DFT results

MgGeO₃ (magnesium metagermanate) (R32) by r²SCAN → lowest ω_opt(Γ) (< 0 if imaginary) 221.8 cm-1, isotropically averaged linear thermal expansion coefficient (TEC) at room temperature 6.725 ppm/°C, mean Gruneisen parameter ⟨γ⟩ (300 K) 1.326, heat capacity at constant pressure (300 K) 88.10 J/(mol K), third-law entropy at 298.15 K 67.00 J/(mol K) [experiment: MgGeO3 (R-3): linear thermal expansion coefficient 7.77 10⁻⁶/K (333 K, X-ray powder diffraction); MgGeO3 (phase not stated): standard entropy 70.5 J/(mol K) (298 K)]
PtNiSi (F4̄3m) by GGA-PBEsol → lowest ω_opt(Γ) (< 0 if imaginary) 209.7 cm-1, isotropically averaged linear thermal expansion coefficient (TEC) at room temperature 7.994 ppm/°C, mean Gruneisen parameter ⟨γ⟩ (300 K) 1.848, heat capacity at constant pressure (300 K) 68.64 J/(mol K), third-law entropy at 298.15 K 86.16 J/(mol K)
SrLaAgIn (F4̄3m) by GGA-PBEsol → lowest ω_opt(Γ) (< 0 if imaginary) 56.83 cm-1, isotropically averaged linear thermal expansion coefficient (TEC) at room temperature 15.16 ppm/°C, mean Gruneisen parameter ⟨γ⟩ (300 K) 1.411, heat capacity at constant pressure (300 K) 102.24 J/(mol K), third-law entropy at 298.15 K 207.60 J/(mol K)
YSc₄AlN₆ (P3̄m1) by PET-OMAD-S (machine-learned potential) → lowest ω_opt(Γ) (< 0 if imaginary) 104.4 cm-1, isotropically averaged linear thermal expansion coefficient (TEC) at room temperature 8.592 ppm/°C, mean Gruneisen parameter ⟨γ⟩ (300 K) 1.774, heat capacity at constant pressure (300 K) 233.5 J/(mol K), third-law entropy at 298.15 K 203.9 J/(mol K)
PtPd₂Mg (P4/mmm) by r²SCAN → lowest ω_opt(Γ) (< 0 if imaginary) 123.7 cm-1, isotropically averaged linear thermal expansion coefficient (TEC) at room temperature 11.67 ppm/°C, mean Gruneisen parameter ⟨γ⟩ (300 K) 2.163, heat capacity at constant pressure (300 K) 99.08 J/(mol K), third-law entropy at 298.15 K 143.04 J/(mol K)
CaLuS₂ (P4/mmm) by GGA-PBEsol → lowest ω_opt(Γ) (< 0 if imaginary) 110.8 cm-1, isotropically averaged linear thermal expansion coefficient (TEC) at room temperature 12.01 ppm/°C, α⊥c(300 K) 12.32 ppm/°C, linear expansion coefficient α∥c at room temperature 11.39 ppm/°C, mean Gruneisen parameter ⟨γ⟩ (300 K) 1.652, heat capacity at constant pressure (300 K) 93.48 J/(mol K)
SnSi₇ (R3) by GGA-PBEsol → lowest ω_opt(Γ) (< 0 if imaginary) 83.70 cm-1, heat capacity at constant pressure (300 K) 169.92 J/(mol K), third-law entropy at 298.15 K 204.56 J/(mol K)
TiCu₂Zn (Fm3̄m) by GGA-PBEsol → lowest ω_opt(Γ) (< 0 if imaginary) 153.9 cm-1, isotropically averaged linear thermal expansion coefficient (TEC) at room temperature 12.82 ppm/°C, mean Gruneisen parameter ⟨γ⟩ (300 K) 1.865, heat capacity at constant pressure (300 K) 96.84 J/(mol K), third-law entropy at 298.15 K 130.84 J/(mol K)